Simulation summary

## Na<sub>4</sub>BaBi<sub>2</sub>Te (P4/mmm)
r2SCAN+rVV10 results
volume: 33.4 A^3/atom

## NaAg3Fe2O6 (C2/m)
r2SCAN+U results
volume: 12.6 A^3/atom

## Pt2InSe3 (R-3m)
r2SCAN+rVV10 results
volume: 22.9 A^3/atom

## Pt<sub>2</sub>RhTe<sub>4</sub> (P-3m1)
r2SCAN+rVV10 results
volume: 22.4 A^3/atom

## AgMnF5 (C2/c, monoclinic)
r2SCAN+U results
volume: 13.9 A^3/atom

## AsTeI (P3m1)
r2SCAN+rVV10 results
volume: 32.0 A^3/atom

## SrAgP (P6<sub>3</sub>/mmc)
PBEsol results
volume: 22.5 A^3/atom
experiment: volume = 23.09 Å³/atom (diffraction)

## Lu4ReTe2 (P4/mmm)
r2SCAN+rVV10 results
volume: 25.2 A^3/atom

## Bi<sub>2</sub>O<sub>2</sub>S (P-3m1)
PET-OMAD-S (machine-learned potential) results
volume: 18.1 A^3/atom

## D022 NbAl<sub>3</sub> (I4/mmm), +1% strain applied along the [110] axis
PET-MAD-S 1.6 (machine-learned potential) results
volume: 15.9 A^3/atom

## CuZn<sub>4</sub>PS<sub>3</sub> (P3m1)
HSE06 results
volume: 19.0 A^3/atom

## K<sub>3</sub>LuBr<sub>6</sub> (C2/c)
r2SCAN+rVV10 results
volume: 33.8 A^3/atom

## La13Sm3Mg4Cu4 (R3m)
r2SCAN results
volume: 31.0 A^3/atom

## cubic SrF2 (Fm-3m)
r2SCAN results
volume: 16.1 A^3/atom
experiment: volume = 15.54 Å³/atom (diffraction)

## LaGa<sub>2</sub> (P6/mmm)
PW91 results
volume: 24.1 A^3/atom
experiment: volume = 23.72 Å³/atom (293 K, diffraction)

## Sc<sub>2</sub>GaN<sub>3</sub> (P-3m1)
revTPSS results
volume: 10.8 A^3/atom

## Sm<sub>3</sub>Pd<sub>2</sub>Sn<sub>3</sub> (Cmcm)
PBE results
volume: 24.8 A^3/atom

## LiPt4Ga2 (P42/mnm)
r2SCAN results
volume: 16.7 A^3/atom

## Y<sub>2</sub>Mg<sub>7</sub>S<sub>10</sub> (C2/m)
HSE06 results
volume: 19.6 A^3/atom

## ZnPtUO<sub>6</sub> (P312)
HSE06 results
volume: 12.1 A^3/atom

## double perovskite Sr<sub>2</sub>NdTaO<sub>6</sub>
r2SCAN results
volume: 14.8 A^3/atom
experiment: volume = 14.67 Å³/atom (diffraction)

## SnWO4 (Cmcm)
r2SCAN+U results
volume: 18.5 A^3/atom
experiment: SnWO4 (Pnna): volume = 13.65 Å³/atom (diffraction)

## zinc-blende GaAs (F-43m)
r2SCAN+D3(BJ) results
volume: 22.6 A^3/atom
experiment: volume = 22.59 Å³/atom (diffraction)

## rosiaite-type PbSb<sub>2</sub>O<sub>6</sub>
AM05 results
volume: 15.2 A^3/atom
experiment: volume = 14.49 Å³/atom (diffraction)